First-principles data

Crystal, Space group, System, Method, Remark, Result, experiment
ordered Zn0.5Hg0.5S, "Pmn2_1, #31", (001) plane strained biaxially by -1.5%, DFT (r2SCAN), -, lowest q = 0 optical phonon frequency ν_opt (minus sign if imaginary) 16.42 cm^-1, -
non-crystalline As0.4Se0.6, -, electrons trapped by the film itself, hybrid DFT (HSE06), this method missed its lab check; a learned potential made the glass; only 3 of 6 sites gave a value, spread (1σ) across sites of the vertical defect level above E_v for charge -1 to 0 0.12 eV, -
Ba2 Ga3 Sn4 Zn1, "P-4m2, #115", -, DFT (r2SCAN), -, shear elastic modulus 23.3 GPa; modulus of elasticity 60.1 GPa; Poisson ratio (ν) 0.29; density ρ 6.32 g/cm^3; K 47.6 GPa; A_U 0.70, -
L12 MnZn3, Pm-3m, -, DFT (r2SCAN), -, σ_abs/V for a small spherical nanoparticle in water at λ = 400–700 nm 11 μm²/μm³; σ_abs/V for a small spherical nanoparticle in water at λ = 700–1350 nm 3.5 μm²/μm³, -
Pr2 S5 Sn1, "Pbam, #55", -, DFT (r2SCAN), -, shear elastic modulus 34.4 GPa; modulus of elasticity 89.3 GPa; Poisson ratio (ν) 0.30; density ρ 5.19 g/cm^3; K 70.2 GPa; A_U 1.2, "density = 5.382 g/cm³ (orthorhombic, from X-ray cell)"
perovskite strontium niobium oxynitride, -, -, hybrid DFT (HSE06), -, computed direct band gap 1.50 eV; bandgap calculated with spin–orbit coupling (SOC) 1.42 eV, "band gap = 1.8 eV (perovskite, powder, UV-vis diffuse reflectance spectroscopy)"
Be1 F4 Rb1 Tl1, "P2_1/m, #11", -, hybrid DFT (HSE06), -, computed bandgap 6.10 eV, -
Nb1 O4 W1, "Cmmm, #65", -, r2SCAN+U, -, magnitude of the W spin magnetic moment with spin-orbit coupling 1.39 μB, -